Computed values

r2SCAN+rVV10 run on KPdS2 in C2/m finished: cell volume per atom = 22.6 Å^3/atom
r2SCAN+D3(BJ) run on 2H-SnS₂ in P3̄m1, at 6 gigapascals finished: cell volume per atom = 20.2 Å^3/atom
r²SCAN run on CaRhGeH in P6̄m2 finished: cell volume per atom = 15.2 Å^3/atom
PET-OMat-S (machine-learned potential) run on fluorite-type MgH₂ finished: cell volume per atom = 8.8 Å^3/atom; vs experiment: MgH2 (P42/mnm): volume 10.27 Å³/atom (diffraction)